Calculated properties

Mn2CrO4 (Fd-3m) / DFT (r2SCAN) / theoretical direct gap Eg^dir: 0.74 eV
cobalt oxide hydroxide (#31) / hybrid DFT (HSE06) / theoretical direct gap Eg^dir: 3.66 eV
chalcopyrite magnesium silicon phosphide (#122) / r2SCANh / theoretical direct gap Eg^dir: 2.08 eV / volumetric mass density: 2.28 g/cm3 / energy relative to competing phases: -78 meV per atom; vs lab value: band gap = 2.34 eV (chalcopyrite, UV-vis-NIR transmittance), density = 2.29 g/cm³ (chalcopyrite, from lattice constants)
aluminum nitride / r2SCANh / theoretical direct gap Eg^dir: 5.67 eV / volumetric mass density: 3.29 g/cm3; vs lab value: band gap = 6.2 eV (2H, 300 K), density = 3.3 g/cm³ (ceramic, AlN > 97%)
LiZn2AlTe4 (#121) / hybrid DFT (HSE06) / theoretical direct gap Eg^dir: 2.62 eV
Cu2HgTeI2 (Cmc21) / hybrid DFT (HSE06) / theoretical direct gap Eg^dir: 2.01 eV
hexagonal sodium bismuthide (#194) / hybrid DFT (HSE06) / theoretical direct gap Eg^dir: 0.22 eV / volumetric mass density: 3.75 g/cm3 / energy relative to competing phases: -239 meV per atom; vs lab value: density = 3.7 g/cm³ (X-ray density); Na3Bi (P63/mmc): band gap = 0.36 eV (film, 1 layer, 5 K, scanning tunnelling spectroscopy)
BaZn2P2 (#62) / hybrid DFT (HSE06) / theoretical direct gap Eg^dir: 1.00 eV / volumetric mass density: 5.13 g/cm3 / energy relative to competing phases: -110 meV per atom
NaMgBi (P4/nmm) / hybrid DFT (HSE06) / theoretical direct gap Eg^dir: 0.69 eV
Ga2TeSe2 (#109) / DFT (PBE) / theoretical direct gap Eg^dir: 1.60 eV
KZnAs (P63/mmc) / DFT (PBE) / theoretical direct gap Eg^dir: 0.27 eV
LiInSi2N4 (#7) / hybrid DFT (HSE06) / theoretical direct gap Eg^dir: 4.38 eV